Crystal & Space group & Method & Remark & Result & experiment \\
\hline
trigonal Th$_{2}$N$_{2}$Se & P$\bar{3}$m1, No. 164 & hybrid DFT (HSE06) & - & calculated minimum vertical gap between the valence and conduction bands 2.47 eV; mass density 9.44 g/cc; E$_{hull}$ (compound itself excluded from the hull) -312 meV per atom & density 9.43 g/cm³ (Ce2O2S type, X-ray density, X-ray diffraction) \\
rhombohedral CaBi$_{2}$Te$_{4}$ & R$\bar{3}$m, No. 166 & hybrid DFT (HSE06) & - & calculated minimum vertical gap between the valence and conduction bands 1.24 eV & - \\
tetragonal LiBiCr$_{2}$O$_{8}$ & I$\bar{4}$, No. 82 & hybrid DFT (HSE06) & - & calculated minimum vertical gap between the valence and conduction bands 2.92 eV & - \\
triclinic LiAl(SO$_{4}$)$_{2}$ (lithium aluminum sulfate) & P1, No. 1 & hybrid DFT (HSE06) & - & calculated minimum vertical gap between the valence and conduction bands 8.42 eV & - \\
cubic NaNdSe$_{2}$ & Fd$\bar{3}$m, No. 227 & DFT (PBE) & 4f levels left out & calculated minimum vertical gap between the valence and conduction bands 1.64 eV & - \\
tetragonal RbCuC$_{2}$ & P4$_{2}$/mmc, No. 131 & hybrid DFT (HSE06) & - & calculated minimum vertical gap between the valence and conduction bands 3.24 eV; mass density 2.77 g/cc; E$_{hull}$ (compound itself excluded from the hull) 282 meV per atom & - \\
tetragonal rubidium hexaiodostannate & - & hybrid DFT (HSE06) & - & calculated minimum vertical gap between the valence and conduction bands 1.38 eV & - \\
orthorhombic Y$_{7}$Rh$_{5}$Te$_{8}$ & Amm2, No. 38 & hybrid DFT (HSE06) & - & calculated minimum vertical gap between the valence and conduction bands 0.85 eV & - \\
rhombohedral YAuO$_{2}$ & R$\bar{3}$m, No. 166 & hybrid DFT (HSE06) & - & calculated minimum vertical gap between the valence and conduction bands 3.61 eV & - \\
LiPbO(OH) & P4/nmm & hybrid DFT (HSE06) & - & calculated minimum vertical gap between the valence and conduction bands 2.93 eV & - \\
KNaNiF5 & Pmmm & r2SCAN+U & - & calculated minimum vertical gap between the valence and conduction bands 1.87 eV & - \\
orthorhombic Sr$_{4}$N$_{2}$Se & Cmcm, No. 63 & hybrid DFT (HSE06) & - & calculated minimum vertical gap between the valence and conduction bands 1.45 eV & - \\
triclinic ordered Hf$_{2}$Ta$_{0.5}$Nb$_{1.5}$O$_{9}$ & P1, No. 1 & hybrid DFT (HSE06) & - & calculated minimum vertical gap between the valence and conduction bands 4.41 eV & - \\
hexagonal Be$_{3}$B$_{2}$N$_{4}$ & P6$_{3}$/mmc, No. 194 & DFT (r2SCAN) & - & calculated minimum vertical gap between the valence and conduction bands 6.37 eV & - \\
orthorhombic Cs$_{5}$AgTe$_{2}$Se & Cccm, No. 66 & hybrid DFT (HSE06) & - & calculated minimum vertical gap between the valence and conduction bands 2.32 eV & - \\
monoclinic NaAgO$_{2}$ & C2/m, No. 12 & DFT (r2SCAN) & - & calculated minimum vertical gap between the valence and conduction bands 1.32 eV & - \\
orthorhombic Sr$_{3}$SiO & Imma, No. 74 & hybrid DFT (HSE06) & - & calculated minimum vertical gap between the valence and conduction bands 0.61 eV & Sr3SiO (Pnma): optical gap 0.84 eV (from a Tauc plot for a direct gap, at room temperature, by diffuse reflectance, on a pressed powder) \\
Cs2NiCoO4 & C2 & r2SCAN+U & - & calculated minimum vertical gap between the valence and conduction bands 1.58 eV & - \\
NiMn(PO4)2 & C2/m & DFT (r2SCAN) & - & calculated minimum vertical gap between the valence and conduction bands 0.93 eV & - \\
orthorhombic LiGaSi$_{2}$N$_{4}$ & Cmc2$_{1}$, No. 36 & hybrid DFT (HSE06) & - & calculated minimum vertical gap between the valence and conduction bands 5.07 eV; mass density 4.01 g/cc & - \\
tetragonal KLiSnAs$_{2}$ & I$\bar{4}$m2, No. 119 & HSEsol & - & calculated minimum vertical gap between the valence and conduction bands 0.76 eV; mass density 4.20 g/cc & - \\
orthorhombic LuSBr & Cmcm, No. 63 & r2SCANh & - & calculated minimum vertical gap between the valence and conduction bands 4.01 eV; mass density 4.91 g/cc; E$_{hull}$ (compound itself excluded from the hull) 6 meV per atom & LuSBr (FeOCl type, Pmmn): density 5.67 g/cm³ (X-ray density) \\
orthorhombic Li$_{4}$BeO$_{2}$(O$_{2}$) & Cmcm, No. 63 & hybrid DFT (HSE06) & - & calculated minimum vertical gap between the valence and conduction bands 5.53 eV; mass density 2.27 g/cc; E$_{hull}$ (compound itself excluded from the hull) 173 meV per atom & - \\
orthorhombic Th$_{2}$PON & Amm2, No. 38 & DFT (r2SCAN) & - & calculated minimum vertical gap between the valence and conduction bands 1.20 eV & - \\
ThNbSCl7 & P-1 & hybrid DFT (HSE06) & - & calculated minimum vertical gap between the valence and conduction bands 2.71 eV & - \\
monoclinic PbBiO$_{2}$I (lead bismuth oxyiodide) & C2/m, No. 12 & hybrid DFT (HSE06) & - & calculated minimum vertical gap between the valence and conduction bands 2.85 eV; mass density 8.37 g/cc & - \\
CuAlSn2As4 & I-4 & hybrid DFT (HSE06) & - & calculated minimum vertical gap between the valence and conduction bands 0.63 eV; mass density 5.24 g/cc & - \\
half-Heusler ZrRhSb & - & hybrid DFT (HSE06) & - & calculated minimum vertical gap between the valence and conduction bands 2.49 eV & - \\
Ag2CuAsS4 & I-4 & hybrid DFT (HSE06) & - & calculated minimum vertical gap between the valence and conduction bands 1.34 eV & - \\
NaVSi$_{2}$O$_{6}$ pyroxene & - & DFT (r2SCAN) & - & calculated minimum vertical gap between the valence and conduction bands 1.07 eV & - \\
tetragonal PbGa$_{2}$Te$_{4}$ & I422, No. 97 & hybrid DFT (HSE06) & - & calculated minimum vertical gap between the valence and conduction bands 1.58 eV & - \\
orthorhombic LaY$_{2}$O$_{3}$Br$_{3}$ & Pmmn, No. 59 & DFT (r2SCAN) & - & calculated minimum vertical gap between the valence and conduction bands 4.64 eV & - \\